When Mn2O(SO4) [C2/m] (double counting: following, kelvin: 600) is calculated with PBEsol+DMFT at 600 K, paramagnetic, the DMFT band gap in the paramagnetic phase is 4.3 eV, the max. long-lived local moment mz (DMFT, PM phase) is 4.8 μB and the largest equal-time local moment along one axis in DMFT is 4.87 μB. We ran PBEsol+DMFT at 600 K, paramagnetic on MnCs₂Cl₅ [P4/mmm] (double counting: following, kelvin: 600) and found that its DMFT band gap in the paramagnetic phase is 0.6 eV, its max. long-lived local moment mz (DMFT, PM phase) is 4.1 μB and its largest equal-time local moment along one axis in DMFT is 4.16 μB. When β-V₂Mn₂O₇ (double counting: following, kelvin: 600) is calculated with PBEsol+DMFT at 600 K, paramagnetic, the DMFT band gap in the paramagnetic phase is 2.5 eV, the max. long-lived local moment mz (DMFT, PM phase) is 4.8 μB and the largest equal-time local moment along one axis in DMFT is 4.82 μB. Experimentally, V2Mn2O7 (beta, monoclinic thortveitite-like, C2/m) has a band gap of 1.75 eV (powder, UV-vis diffuse reflectance). When rock-salt MnO (double counting: following, kelvin: 600) is calculated with PBEsol+DMFT at 600 K, paramagnetic, the DMFT band gap in the paramagnetic phase is 3.0 eV, the max. long-lived local moment mz (DMFT, PM phase) is 4.8 μB and the largest equal-time local moment along one axis in DMFT is 4.86 μB. Experiment gives MnO (Fm-3m) a band gap of 3.7 eV. When MnB2O4 [C2/c] (double counting: following, kelvin: 600) is calculated with PBEsol+DMFT at 600 K, paramagnetic, the DMFT band gap in the paramagnetic phase is 5.8 eV, the max. long-lived local moment mz (DMFT, PM phase) is 4.9 μB and the largest equal-time local moment along one axis in DMFT is 4.89 μB. We ran PBEsol+DMFT at 600 K, paramagnetic on perovskite MnNaF₃ (double counting: following, kelvin: 600) and found that its DMFT band gap in the paramagnetic phase is 6.1 eV, its max. long-lived local moment mz (DMFT, PM phase) is 4.9 μB and its largest equal-time local moment along one axis in DMFT is 4.92 μB. We ran PBEsol+DMFT at 600 K, paramagnetic on MoZrBr₂Cl₆ [P2] (double counting: following, kelvin: 600) and found that its DMFT band gap in the paramagnetic phase is 0.0 eV, its max. long-lived local moment mz (DMFT, PM phase) is 1.9 μB and its largest equal-time local moment along one axis in DMFT is 2.27 μB. When NiNa₂S₂ [Ibam] (double counting: following, kelvin: 600) is calculated with PBEsol+DMFT at 600 K, paramagnetic, the DMFT band gap in the paramagnetic phase is 0.0 eV, the DMFT mass enhancement is 1.7, the Sommerfeld constant per formula unit calculated within DMFT is 21.8 mJ/(mol K²), the max. long-lived local moment mz (DMFT, PM phase) is 0.5 μB and the largest equal-time local moment along one axis in DMFT is 1.14 μB.